Computed values

r²SCAN run on monoclinic Nd4N2Se3 (C2/c), at 600 kelvin finished: ω at 50% κph accumulation (100 nm grains) = 49 cm^-1, ω at 90% κph accumulation (100 nm grains) = 390 cm^-1
r²SCAN run on hexagonal TiCrP (P-62m) finished: Ti 3d partial density of states at the Fermi level per eV per Ti atom = 0.30, Cr 3d partial density of states at the Fermi level per eV per Cr atom = 0.81, P 3p partial density of states at the Fermi level per eV per P atom = 0.053
PET-OMat-S (machine-learned potential) run on tetragonal In (I4/mmm), [110] axis strained uniaxially by +1.6% finished: mean atomic volume = 27.5 Å^3/atom [observed: unstrained In (I4/mmm): volume = 25.49 Å³/atom (diffraction)]
BEEF-vdW run on trigonal Sc2H2ClBr3 (P3m1) finished: computed band-gap energy = 2.70 eV